## VTiCrTe₄ (space group Cm, monoclinic)
Boltzmann equation in r²SCAN results
remark: without scattering by electrons or spins
ratio of largest to smallest principal lattice thermal conductivity at 300 K from the phonon Boltzmann equation at the r²SCAN level: 1.27
smallest eigenvalue of the κL tensor at 300 K (r2SCAN-BTE): 1.70 W/(m·K)
lattice thermal conductivity (κxx + κyy + κzz)/3 at 300 K in r2SCAN: 2 W/(m·K)

## CdMg₅S₆ (space group C2/m, monoclinic)
Boltzmann equation in r²SCAN results
ratio of largest to smallest principal lattice thermal conductivity at 300 K from the phonon Boltzmann equation at the r²SCAN level: 1.16
smallest eigenvalue of the κL tensor at 300 K (r2SCAN-BTE): 4.18 W/(m·K)
mean fractional phonon linewidth at T = 300 K from r²SCAN Boltzmann transport calculations: 2.38 %
lattice thermal conductivity (κxx + κyy + κzz)/3 at 300 K in r2SCAN: 4.4 W/(m·K)

## AgIn2PSe2 (space group I-4m2)
Boltzmann equation in r²SCAN+rVV10 results
ratio of largest to smallest principal lattice thermal conductivity at 300 K from the phonon Boltzmann equation at the r²SCAN level: 2.71
smallest eigenvalue of the κL tensor at 300 K (r2SCAN-BTE): 0.57 W/(m·K)
mean relative phonon linewidth at 300 K (dispersion-corrected r2SCAN): 4.9 %
isotropic average of the lattice thermal conductivity tensor at 300 K (Boltzmann transport, r2SCAN meta-GGA): 1.21 W/(m·K)

## Mg₆SeS₅ (space group C2/m, monoclinic)
Boltzmann equation in r²SCAN results
ratio of largest to smallest principal lattice thermal conductivity at 300 K from the phonon Boltzmann equation at the r²SCAN level: 1.10
smallest eigenvalue of the κL tensor at 300 K (r2SCAN-BTE): 6.09 W/(m·K)
mean phonon Γ/ω (r2SCAN, 300 K): 1.7 %
isotropic average of the lattice thermal conductivity tensor at 300 K (Boltzmann transport, r2SCAN meta-GGA): 6.31 W/(m·K)

## AuY₄Te₃ (space group Cmmm, orthorhombic)
Boltzmann equation in r²SCAN+rVV10 results
remark: without scattering by electrons; metallic, and in good metals electrons carry most of the heat; the lattice part leaves out scattering by electrons, so may be too high
ratio of largest to smallest principal lattice thermal conductivity at 300 K from the phonon Boltzmann equation at the r²SCAN level: 1.35
smallest eigenvalue of the κL tensor at 300 K (r2SCAN-BTE): 7.37 W/(m·K)
mean phonon thermal conductivity κph at 300 K calculated using r2SCAN with van der Waals corrections: 8.9 W/(m·K)

## Cu₂AgAsTe₄ (space group I4̄2m, tetragonal)
Boltzmann equation in r²SCAN+rVV10 results
remark: without scattering by electrons
ratio of largest to smallest principal lattice thermal conductivity at 300 K from the phonon Boltzmann equation at the r²SCAN level: 1.42
smallest eigenvalue of the κL tensor at 300 K (r2SCAN-BTE): 1.95 W/(m·K)
isotropic average of the lattice thermal conductivity tensor at 300 K (Boltzmann transport, r2SCAN meta-GGA): 2.50 W/(m·K)

## Zn₂MgSe₃ (space group Cc, monoclinic)
Boltzmann equation in r²SCAN results
ratio of largest to smallest principal lattice thermal conductivity at 300 K from the phonon Boltzmann equation at the r²SCAN level: 1.15
smallest eigenvalue of the κL tensor at 300 K (r2SCAN-BTE): 10.68 W/(m·K)
mean fractional phonon linewidth at T = 300 K from r²SCAN Boltzmann transport calculations: 0.85 %
lattice thermal conductivity (κxx + κyy + κzz)/3 at 300 K in r2SCAN: 11.4 W/(m·K)
experiment: Zn2MgSe3 (alloy, P63mc): thermal conductivity 2.287 W/(m K) (295 K, photopyroelectric calorimetry)